DFT results

Calculations on ordered MgSe0.5Te0.5 (#123) with WC yield a mean atomic volume of 24 Å^3/atom. With SevenNet-l3i5 (machine-learned potential), we obtain for ZrTi2O (#74) (remark: doubtful: the cells may differ in a second way, such as a distortion that only some of them made, so their differences needn't come from the stated change) a mean atomic volume of 16 Å^3/atom. In the lab, ZrTi2O (Cmmm) shows a volume of 15.04 Å³/atom (diffraction).